compound & space group & system & experiment & method & V/N [Å^3/atom] \\
\hline
Y2SiTe & P4/mmm & - & - & r2SCAN+SOC & 27.2 \\
cubic Cu3P & Pm-3m & - & Cu3P (P63cm): volume = 12.61 Å³/atom (diffraction) & DFT (PBEsol) & 20.1 \\
monoclinic Co3CuAl4 & P2/m & +2.4% uniaxial strain along [001] & - & PET-OMat-S (machine-learned potential) & 12.4 \\
cubic RbNa2As & Fm-3m & - & - & DFT (LDA) & 24.7 \\
A15 Mo3Sn & - & - & - & DFT (r2SCAN) & 16.5 \\
tetragonal CuPd2F6 & P42/mnm & - & - & DFT (r2SCAN) & 13.0 \\
tetragonal KCd2AcF8 & I-4m2 & - & - & DFT (r2SCAN) & 15.3 \\
tetragonal K2Li2STe & P4mm & - & - & DFT (r2SCAN) & 25.7 \\
cubic Mg2ZrPd & F-43m & - & - & DFT (r2SCAN) & 18.5 \\
BaAgBSe3 & C2/m & at 6 GPa & - & DFT (r2SCAN) & 22.7 \\
orthorhombic HfMoTa2Si4 & Pmmm & - & - & DFT (PBEsol) & 15.5 \\
tetragonal LaZnGe & P4/nmm & - & - & DFT (PBEsol) & 23.1 \\